crystal & symmetry & case & functional & remark & result & lab value \\
\hline
NdBi$_{2}$O$_{4}$I & P4/mmm & - & r²SCAN & - & density of states effective mass for electrons 0.27 m0; electron effective density of states (Nc) at 300 K 3.4e+18 per cm³; energy difference between the first and second conduction bands 1.65 eV; effective hole mass 0.85 m0; density of states effective mass of holes 3.3 m0; effective density of states in the valence band at 300 K 1.5e+20 per cm³ & - \\
MoSb & P4/nmm & - & r2SCAN+rVV10 & - & average net Bader charge per Mo atom 0.12 e; average net Bader charge per Sb atom -0.12 e & - \\
LaNi$_{2}$SnN & Cmcm & - & r²SCAN & - & formation energy from the elements -0.64 eV per atom & - \\
Sr$_{2}$PdCu$_{4}$Ge$_{3}$ & P-4m2 & - & r²SCAN & - & free-carrier plasma frequency 4.46 eV; rms Fermi velocity ⟨v_F²⟩^(1/2) 5.96 ×10⁵ m/s; resistivity–mean free path product (ρλ) 15.3 ×10⁻¹⁶ Ω m²; lowest Drude plasma frequency 2.10 eV; ω$_{p}$,max 5.26 eV; product of resistivity and electron mean free path along the most favourable axis 11.1 ×10⁻¹⁶ Ω m² & - \\
D022 VPt3 & I4/mmm & -1.2% biaxial strain in the (001) plane & SevenNet-0 (machine-learned potential) & - & strain energy per atom 3.011 meV/atom; average of the two in-plane principal stresses (tension taken as positive) -2.726 GPa & - \\
CsO & Cmce & - & DFT-LDA & - & average volume per atom 24.1 Å^3/atom & CsO (Immm): volume = 26.11 Å³/atom (diffraction) \\
Sr$_{2}$BiAmO$_{6}$ & P2$_{1}$/c & - & HSE & - & computed band-gap energy 1.52 eV & - \\
(110)-oriented HgGaAlSiAs$_{4}$ surface & I-4 & - & r²SCAN & may be polar & surface energy per unit area 0.67 J/m2 & - \\